1. Y6C3Se2S (C2/m), +1% biaxial strain in the (001) plane: r2SCAN (remark: without LO-TO splitting) top zone-centre optical mode 451 cm^-1
2. NaLi2Zr3Rh3Sn3 (Imm2), at 12 GPa: HSE06 wavenumber of the lowest-lying optical phonon at the Brillouin zone centre (negative if imaginary) 113.5 cm^-1
3. Ca3Sc2HfAs6 (C2/m): PBEsol near-Fermi-level density of states (DOS, window half-width ≈ 0.4 eV) 0.409 states/eV per atom
4. Ta2Al (P6_3/mmc): rev-vdW-DF2 calculated energy band gap 0.0 eV [measured: Ta2Al (P42/mnm): band gap 0 eV (metallic, no gap)]
5. YCuS2 (P2/m): r2SCAN root-mean-square displacement of yttrium atoms along a at 298 K 0.094 Å, b-axis RMS displacement of Y at 298 K 0.076 Å, rms displacement of Y along c at 298 K 0.080 Å, root-mean-square displacement of copper atoms along a at 298 K 0.100 Å, b-axis RMS displacement of Cu at 298 K 0.114 Å, rms displacement of Cu along c at 298 K 0.139 Å
6. K2IrBr4F2 (C2/m): r²SCAN+rVV10 shifted to the HSE06 gap calculated E_onset − Eg 0.49 eV, direct absorption onset at α = 10 μm⁻¹ 2.13 eV, ideal solar conversion efficiency of a 0.5 micron thick PV cell without phonon-assisted absorption 19.2 %
7. Ca4InSn2 (R-3m): r2SCAN shear modulus 21.7 GPa, tensile modulus 53.8 GPa, Poisson's coefficient ν 0.24, crystal density 3.88 g/cc, K 34.6 GPa, universal elastic anisotropy index 0.17
8. AuPd4 (Immm): PET-OMat-S (machine-learned potential) (remark: without LO-TO splitting) top zone-centre optical mode 187 cm^-1
9. CaNi6Cu6 (Immm): r2SCAN NN Ni–Ni separation 2.34 Å, NN Cu–Cu separation 2.39 Å, dNN(Ni–Cu) 2.39 Å, dNN(Ca–Cu) 2.91 Å
10. SrFe2(PO4)2·2H2O (C2/m): r²SCAN+U n-type DOS effective mass 10 mₑ, electron effective density of states (Nc) at 300 K 7.9e+20 per cm³, gap to the next-higher conduction band in the same spin channel 0.00 eV, hole effective mass mp* 41 mₑ, m*_DOS,h 18 mₑ, hole effective density of states (Nv) at 300 K 2e+21 per cm³
11. RbTlCl2 (P4/mmm): r2SCAN r2SCAN-calculated gap in the absence of spin-orbit effects 2.64 eV
12. Sc on top of Cd2SeTe (110): r²SCAN with HSE06 band edges (remark: this method failed a lab check: a barrier's change between two contacts on one III–V crystal; this method failed a lab check: a barrier's change between two nitrides or other such compounds on Si or Ge) Schottky barrier to the conduction band -0.32 eV, Schottky barrier to the valence band 1.42 eV
13. AgMnCr4S8 (F-43m): r2SCAN C11 118 GPa, C12 74.4 GPa, C44 30.3 GPa
14. NdBi2O4I (P4/mmm), valence-band holes: HSE06 thermopower at 900 K for a doping level of 1e+18 cm⁻³ 734 μV/K, thermopower at 900 K for a doping level of 1e+19 cm⁻³ 536 μV/K, thermopower at 900 K for a doping level of 1e+20 cm⁻³ 339 μV/K, thermopower at 900 K for a doping level of 1e+21 cm⁻³ 159 μV/K
15. Mn3Zr3S8 (R-3m): r2SCAN zirconium site moment -0.13 μ_B
16. Rb2HoYO4 (P-3m1): r²SCAN shifted to the HSE06 gap long-wavelength refractive index 1.84, ion-clamped dielectric constant 3.38, RI at 589 nm 1.87, double refraction at long wavelengths 0.057, birefringence Δn at 589 nm 0.060, Abbe no. 40
17. Zn13Ga3 (Amm2): r2SCAN g(EF) 0.25 per eV per atom
18. Tl2TeI6 (P2_1/c): r²SCAN0 formation enthalpy -0.5 eV atom⁻¹
19. Na2PdCl4 (P4/ncc): r2SCAN mean atomic volume 24 Å³ per atom [measured: volume 24.56 Å³/atom (diffraction)]
20. BaV2As2O11 (R-3m), on the lattice of BaTa2As2O11: PBEsol wavenumber of the lowest-lying optical phonon at the Brillouin zone centre (negative if imaginary) -570.5 cm^-1
21. YTaGe (P4/nmm): r2SCAN crystal density 8.98 g/cc, energy relative to the most stable decomposition products 4 meV atom⁻¹, cohesive energy of the solid 6.02 eV atom⁻¹, Fermi-level density of states 0.31 per eV per atom
22. RbNi(CO3)2 (C2/c): r²SCAN+U Bader partial charge averaged over Rb sites 0.89 e, Bader partial charge averaged over Ni sites 1.51 e, Bader partial charge averaged over C sites 2.40 e, Bader partial charge averaged over O sites -1.20 e
23. Li2Mg2P3O9N (P2_13), fluorine substituting for oxygen, site 12b at 0.01 0.89 0.21, in equilibrium with the phases into which the crystal would decompose: r²SCAN with HSE06 band edges defect formation energy at mid-gap 1.35 eV
24. CsNaBiF6 (P-31c): r²SCAN shifted to the HSE06 gap α_dir(589 nm) 0.00 per μm